DFT results

breithauptite (NiSb) (P63/mmc, hexagonal), under an applied pressure of 10 GPa by WC => volume 15.9 Å³/atom [measured: NiSb (P63/mmc) at ambient pressure: volume = 17.22 Å³/atom (diffraction)]
Ir3Al2Si4 (C2/m, monoclinic) by r2SCAN => density 9.15 g/cm³, cohesive energy 5.89 eV/atom, states at Fermi level 0.28 per eV per atom
Cd2ZnF6 (Immm), at 6 GPa by HSE06@PBE => calculated smallest direct gap 5.431 eV
AlB2-type YB2 (P6/mmm) by PBEsol => density of states within about 0.2 eV of the Fermi level 0.331 states/eV per atom, mean Fermi velocity 5.991 10⁵ m/s, shear modulus (Hill average) 161.2 GPa, Young's modulus (Hill average) 368.9 GPa, elastic constant C11 382.5 GPa, elastic constant C12 47.71 GPa
P2BrCl7 (Cm) by r2SCAN+D4 => density 2.12 g/cm³, energy above competing phases 49 meV/atom
TaSn2 (Fddd, orthorhombic) by r2SCAN, from the Fermi surface => mean plasma frequency 3.52 eV
HfWAlC (P-6m2, hexagonal) by PBEsol => bulk modulus 183 GPa
CaReO3 (Pnma) by r2SCAN => formation energy -2.31 eV/atom
AlRu, slab model of the (110) surface, thickness ≈ 8 Å, Ga substituted for the outermost Al by PW91 => work function 4.69 eV
KMg2As2 (I4/mmm) by r2SCAN => magnetic moment 0.00 μB/atom
Ru (Fm-3m) by PBEsol => density of states within about 0.4 eV of the Fermi level 1.061 states/eV per atom, shear modulus (Hill average) 205.2 GPa, Young's modulus (Hill average) 513.4 GPa, elastic constant C11 521.0 GPa, elastic constant C12 255.3 GPa, elastic constant C44 274.5 GPa [measured: Ru (cph, P63/mmc): Young's modulus = 417 GPa; Ru (hcp, P63/mmc): shear modulus = 173 GPa]
WI2F6 (Fmm2, orthorhombic) by optB86b-vdW => formation energy -2.14 eV/atom
TiHfCO (P4/mmm) by LDA => density of states within about 0.2 eV of the Fermi level 0.377 states/eV per atom, mean Fermi velocity 6.403 10⁵ m/s
Al (Fm-3m), at 9 GPa by r2SCAN => density of states within about 0.2 eV of the Fermi level 0.323 states/eV per atom, mean Fermi velocity 15.57 10⁵ m/s, Drude plasma energy (mean over directions) 12.42 eV, resistivity times mean free path, ρλ (mean over directions) 5.448 10⁻¹⁶ Ω m² [measured: Al (Fm-3m) at ambient pressure: plasma energy = 12.5 eV (298 K, intraband Drude strength, optical), product of resistivity and mean free path = 7.6 10⁻¹⁶ Ω m² (single crystal, by Fuchs' model, residual resistivity against thickness)]
RbSnF3 (P63mc) by r2SCAN => volume 27.9 Å³/atom [measured: RbSnF3 (P21/c): volume = 20.64 Å³/atom (296 K, diffraction)]
K4P2O7 (C2, monoclinic) by r2SCAN => density 2.44 g/cm³, cohesive energy 4.69 eV/atom [measured: K4P2O7 (phase not stated): density = 2.33 g/cm³]
Ba2FeCrO8 (P21/m, monoclinic) by r2SCAN => formation energy -2.24 eV/atom
LaThOF5 (P-6m2, hexagonal) by r2SCAN => density 7.53 g/cm³, energy above competing phases 20 meV/atom, cohesive energy 6.55 eV/atom
KNbSiO5 (P-3m1, trigonal) by r2SCAN => density 3.45 g/cm³, energy above competing phases 47 meV/atom, cohesive energy 6.11 eV/atom
MnNi2Cd (Fm-3m) by r2SCAN => density 8.74 g/cm³, energy above competing phases 111 meV/atom, cohesive energy 3.47 eV/atom, states at Fermi level 0.26 per eV per atom
C15 HfZn2 by PBEsol => formation energy -0.24 eV/atom
NaAl3V2O9 (P-3, trigonal) by r2SCAN => volume 9.7 Å³/atom
Cs2PdPt2Se4(110) surface (Fmmm, orthorhombic), 11.4-Å-thick slab by rVV10 => work function 4.16 eV
BaSrGa2 (Amm2, orthorhombic) by r2SCAN => density 4.49 g/cm³, energy above competing phases 45 meV/atom, cohesive energy 2.83 eV/atom, states at Fermi level 1.06 per eV per atom